{"formula": "Cd4OS3", "sg": "Pmn21, No. 31", "case": "+3% strain applied along the [100] axis", "xc": "HSE", "theoretical lowest direct band-gap energy E_dir [eV]": 1.796, "energy difference ΔE with respect to the unstrained lattice [meV atom⁻¹]": 3.598, "uniaxial stress (tension positive) [GPa]": 1.588}
{"formula": "ordered GaP0.4Sb0.6", "sg": "Imm2, No. 44", "xc": "HSEsol", "theoretical lowest direct band-gap energy E_dir [eV]": 0.745, "mh* (harmonic average over directions) [m0]": 0.130, "experiment": "GaP0.4Sb0.6 (alloy, zinc blende, F-43m): band gap 1.04 eV (film, 300 K, spectroscopic ellipsometry)"}
{"formula": "Pb3Hf2O7 (lead hafnium oxide)", "sg": "I4/mmm, No. 139", "xc": "GGA-PBEsol", "theoretical lowest direct band-gap energy E_dir [eV]": 2.020}
{"formula": "Zn3Bi2S2Cl8", "sg": "C2/m, No. 12", "xc": "r2SCAN+D4", "theoretical lowest direct band-gap energy E_dir [eV]": 3.187}